We ran PET-OMat-S (machine-learned potential) on Ag3 Co4 (space group I4/mmm) and found that its ΔH$_f$ is 0.2 eV atom⁻¹.

When In5Sn2Bi5 (space group C2/m) is calculated with r²SCAN+rVV10, the bulk modulus K is 46 GPa.

When beta-BaV$_2$(P$_2$O$_7$)$_2$ is calculated with r²SCAN+U, the absolute difference between majority- and minority-spin VBM energies is 1.88 eV and the E$_{CBM}$(opposite spin) − E$_{CBM}$ is 1.27 eV.

Experimentally, NbS3 (P-1) has a band gap of 1.0 eV (photoconduction edge). We ran GFN1-xTB (tight binding) on niobium trisulfide-I (remark: doubtful) and found that its calculated maximum gap around the Fermi energy is 0.398 eV and its calculated highest occupied to lowest unoccupied eigenvalue gap is 0.398 eV.

When N3 Sc2 Sn3 Ti4 (space group C2/c) is calculated with DFT-r2SCAN, the Ti–N nearest-neighbor distance is 2.11 Å, the Sc–N nearest-neighbor distance is 2.21 Å and the Sc–Sn nearest-neighbor distance is 2.96 Å.

When In17 N18 Sc1 (space group R3m) (temperature: 300, grain: 20) is calculated with r²SCAN+rVV10, the r2SCAN Boltzmann-transport lattice thermal conductivity κ$_l$ along the best-conducting direction at 300 K is 63.28 W/m-K, the directionally averaged lattice thermal conductivity κ$_l$ at 300 K for a monoisotopic composition (Peierls–Boltzmann equation, r2SCAN) is 58.08 W/m-K, the four-phonon (4ph) share of scattering among the phonons responsible for heat transport at 300 K from the Peierls–Boltzmann equation in r2SCAN is 7.3 %, the Λ$_{50}$ at 300 K (phonon BTE, r2SCAN) is 341.1 nm, the r2SCAN phonon thermal conductivity in the a direction at 300 K from Boltzmann transport theory is 54.93 W/m-K and the component of the lattice thermal conductivity tensor along b at 300 K (DFT-r2SCAN, BTE) is 54.93 W/m-K.

We ran r²SCAN+rVV10 on Br6 K1 Ta1 (space group F$\bar{4}$3m) and found that its potassium 3p occupation number per atom is 6.0, its occupied K 3p band centre relative to the VBM is -12.64 eV, its tantalum 5d occupation number per atom is 3.4, its bromine 4p occupation number per atom is 5.3 and its occupied Br 4p band centre relative to the VBM is -1.76 eV.

When Ga1 O6 Sc1 Te1 (space group P$\bar{3}$1c) (at a temperature of 600 K) is calculated with DFT-r2SCAN, the κ$_L$,a is 5.7 W/m-K, the LTC along the b-axis is 5.7 W/m-K and the lattice part of the thermal conductivity along c is 4.6 W/m-K.

We ran AFQMC on cohesion (with the RPA's size correction) on Ag2MgGeS4 (space group P-42m) and found that its auxiliary-field QMC cohesive energy E$_{coh}$ is 3.568 eV atom⁻¹ and its correlation fraction of the cohesive energy (E$_{coh}$^corr/E$_{coh}$) is 43 %.

We ran r²SCAN+rVV10 on Al2 P4 Sr3 (space group Pnnm) (at a temperature of 300 K) and found that its median v$_g$ (heat carriers, lowest-κ direction) is 2.4 km s⁻¹ and its median τ$_{ph}$ (heat carriers, lowest-κ direction) is 15 ps.

When Al1 As1 Ga3 N3 (space group R3m) is calculated with DFT-r2SCAN, the wavenumber of the lowest-lying optical phonon at the Brillouin zone centre (negative if imaginary) is 139.2 cm-1, the mean κ$_{lat}$ (T = 300 K) is 33.84 W/m-K, the lattice thermal conductivity κ$_⊥$ (normal to c) at 300 K is 33.48 W/m-K, the phonon thermal conductivity along the c-axis at 300 K is 34.57 W/m-K and the orientation-averaged phonon thermal conductivity at 300 K for isotopically pure material is 34.65 W/m-K.

When the 2D heterostructure Mo$_{0.75}$W$_{0.25}$S$_2$/WTe$_2$ is calculated with r²SCAN+rVV10 with HSE06 band edges, the conduction band offset (Mo$_{0.75}$W$_{0.25}$S$_2$ relative to WTe$_2$) is -0.437 eV.

We ran r²SCAN with HSE06 band edges on ScRu on 3C-SiC(001) (remark: this method failed its lab check) and found that its Schottky barrier Φ$_n$ is 0.52 eV and its Schottky barrier Φ$_p$ is 1.70 eV.

We ran DFT-r2SCAN on F11 La1 Zr2 (space group Ibam) and found that its fluorine 2p occupation number per atom is 5.5 and its occupied F 2p band centre relative to the VBM is -1.46 eV.

When Cr1 Cs2 I2 O12 U1 (space group P2$_1$/c) is calculated with DFT-r2SCAN, the E$_{hull}$ is 0.0 meV/atom, the cohesive energy E$_c$ is 4.32 eV atom⁻¹, the mass density is 4.88 g/cm3 and the spin-orbit-corrected formation energy per atom is -1.716 eV atom⁻¹.

When a Bi-on-La antisite defect in Bi3 La1 Te6 (space group P2$_1$/m) (growth conditions most conducive to defect formation) is calculated with r²SCAN+rVV10 with HSE06 band edges (remark: further charges may be stable), the formation energy (E$_F$ = E$_g$/2) is 0.24 eV.

We ran HSE06 + SOC on Ag1 In1 Te4 Zn2 (space group I$\bar{4}$2m) and found that its intrinsic conductivity normalised by the relaxation time τ at 900 K is 0.0012 ×10¹⁸ per Ω m s.

We ran DFT-r2SCAN on Rh1 Sn2 (space group I4/mcm) (+3% biaxial strain in (110), no Poisson relaxation) and found that its wavenumber of the lowest-lying optical phonon at the Brillouin zone centre (negative if imaginary) is 76.32 cm-1.

We ran r²SCAN+rVV10 on SrCaRhGa (space group R3m) and found that its EFG V$_{zz}$ (Sr) is -2.05 ×10²¹ V/m², its strontium electric field gradient (EFG) asymmetry parameter is 0.00, its magnitude of the Sr quadrupole coupling constant is 15.2 MHz, its highest-frequency Sr NQR line is 2.53 MHz, its EFG V$_{zz}$ (Ca) is 0.01 ×10²¹ V/m² and its EFG V$_{zz}$ (Rh) is 3.41 ×10²¹ V/m².

We ran DFT-r2SCAN on Ca1 Ni4 P3 (space group P4/mmm) and found that its bulk modulus K is 146 GPa.

We ran r²SCAN+rVV10 on Br2 O1 Pu2 Se1 (space group Pmc2$_1$) and found that its calculated band-gap energy is 0.5 eV.

When Sc2InS (space group R3m) is calculated with DFT-r2SCAN, the reflectance at 450 nm is 49 %, the reflectance at 550 nm is 52 %, the reflectance at 633 nm is 53 % and the reflectance at 650 nm is 53 %.

When As8 Fe3 Pt1 (space group P2/m) is calculated with DFT-r2SCAN, the μ_0M_s is 0.008 T and the spin polarization at the Fermi level is -29 %.

We ran r²SCAN+rVV10 on C$_{18}$H$_{14}$O$_2$ (space group P$\bar{1}$) and found that its calculated smallest direct gap is 2.22 eV.